* GaAl$_5$SbAs$_5$ (No. 156), -4.5% biaxial strain in the (0001) plane: DFT-r2SCAN total energy per atom referenced to zero strain 53.92 meV per atom, average in-plane stress (σ$_{xx}$ + σ$_{yy}$)/2 (tensile > 0) -8.573 GPa
* Zr$_{10}$Sn$_3$Bi$_3$ (No. 189): DFT-r2SCAN Fermi-level DOS including spin-orbit effects 0.61 per eV per atom
* low-cristobalite GaPO$_4$: DFT-r2SCAN distance to the convex hull 8 meV per atom, atomization energy per atom 5.24 eV/atom, theoretical density 3.27 g/cc [measured: density 3.26 g/cm³ (orthorhombic (pseudotetragonal), metastable modification, X-ray density)]
* As$_4$Te$_3$S$_3$ (No. 8): r2SCAN+D3(BJ) V/N 25.3 Å³/atom
* beta-Ga$_2$O$_3$ (No. 12), ($\mathrm{Li_{Ga}}$ + $\mathrm{C_{O}}$) complex: DFT-r2SCAN (remark: C_O–Li_Ga(+4) has rearranged away from the named sites) metastable ε(4+/3+) − E$_v$ 2.27 eV
* CrP$_2$S$_6$ (No. 146): r2SCAN + spin-orbit coupling magnetic anisotropy energy (MAE) -0.0025 meV per magnetic atom, spin magnetization 0.13 T
* Na$_2$HgSiS$_4$ (No. 121), -3% uniaxial strain along [110]: DFT-HSE06 lowest optical phonon frequency at Γ (imaginary shown as negative) 44.74 cm-1
* CaEu$_2$Al$_6$Ge$_6$ (No. 162), -3% biaxial strain in the (0001) plane: DFT-r2SCAN near-Fermi-level density of states (DOS, window half-width ≈ 0.4 eV) 0.823 states/eV per atom, spin polarisation near the Fermi level 90.29 %, maximum atom-resolved spin moment 6.485 Bohr magnetons
* a-Sr$_{0.6}$Si$_{0.4}$O$_{1.02}$N$_{0.25}$/GaN interface: r2SCAN with hybrid band edges (remark: a learned potential made the glass) ΔE$_v$ (barrier for holes) -0.121 eV
* K$_2$CuNiO$_4$ (No. 43): r2SCAN+U magnetic moment 0.00 Bohr magnetons per atom
* Pd$_7$P$_3$ (No. 148): DFT-r2SCAN 4d orbital population per Pd atom (occupied states) 9.1, palladium 4d band centre (filled states only, Fermi level at zero) -3.51 eV, 3p orbital population per P atom (occupied states) 3.5, phosphorus 3p band centre (filled states only, Fermi level at zero) -5.32 eV
* NbF$_4$ homobilayer: r2SCAN+rVV10 work of separation 0.428 J/m^2, van der Waals gap (nucleus to nucleus) 0.134 angstrom
* Ce (001)/CaO (001) (rock salt structure): r2SCAN+rVV10 (remark: this method failed a lab check: a work of adhesion's change between two substrates) work of separation 0.920 J/m^2, metal–substrate work of adhesion W$_a$ (not exceeding 2σ_metal) 0.917 J/m^2, contact angle θ 112 deg
* Ti$_3$NbC (No. 221): PET-OMat-S (machine-learned potential) V/N 15.2 Å³/atom
* CoPd$_3$ (No. 123), (100) surface plane, half a plane of CoPd termination above 2 Pd: DFT-r2SCAN surface energy 1.81 J/m^2
* Cs2ThI2Br4 (C2/m): BLYP+SOC (remark: doubtful: it includes the strain energy of another functional's geometry) Cs$_2$ThI$_6$–Cs$_2$ThBr$_6$ mixing energy (P$\bar{3}$m1 endmembers as reference) -0.030 meV per atom
* CrNi4Zn3 (P4/mmm): DFT-r2SCAN resistivity–mean free path product along the worst axis 20.7 ×10⁻¹⁶ Ω m²
* Li2MgBr4 (Cmmm), (201) surface, ending in Li2MgBr4 over Li2MgBr4: DFT-r2SCAN surface energy 0.17 J/m^2
* KYCu$_2$P$_2$ (No. 164): DFT-r2SCAN wavelength of the reflectance dip 460 nm, reflectance R(λ$_{dip}$) 30 %
* Cs$_3$WF$_6$ (No. 128): r2SCAN+U depth of the other spin channel's band edge below the valence band maximum 3.90 eV, E$_{CBM}$(opposite spin) − E$_{CBM}$ 0.23 eV
* CaZnV$_2$O$_7$ (No. 5): DFT-HSE06 theoretical density 3.629 g/cc, avg. NN distance r$_{NN}$ 1.776 angstrom, unit-cell edge length a 6.977 angstrom, lattice parameter b 8.805 angstrom, lattice parameter c 4.858 angstrom, conventional unit cell angle β 101.7 deg
* TiTaSbO$_6$ (No. 9): DFT-r2SCAN magnetic moment 0.00 Bohr magnetons per atom
* Hf3TiO8 (I-42m): DFT-r2SCAN largest linear electro-optic coefficient 1.20 pm/V, maximum electro-optic figure of merit n³r 13.1 pm/V, max. EO figure of merit n³r/ε$_r$ (ε$_r$ parallel to the field) 0.42 pm/V
* Y$_3$GaO$_6$ (No. 36), +2% biaxial strain in the (001) plane: HSEsol theoretical electronic band gap 5.08 eV [measured: unstrained Y3GaO6 (Cmc21): band gap 5.49 eV (powder, UV-visible absorption)]